DFT results

When GaAlO3 (alloy, R-3c) is measured, the band gap is 6.45 eV (film, XPS energy-loss onset). Calculations on GaAlO3 (space group R-3, #148) with G0W0 with spin-orbit coupling yield a calculated band gap of 7.13 eV. Calculations on FeMoSbO6 (space group P42nm, #102) with r2SCAN+U yield a volume of 11.3 Å³/atom.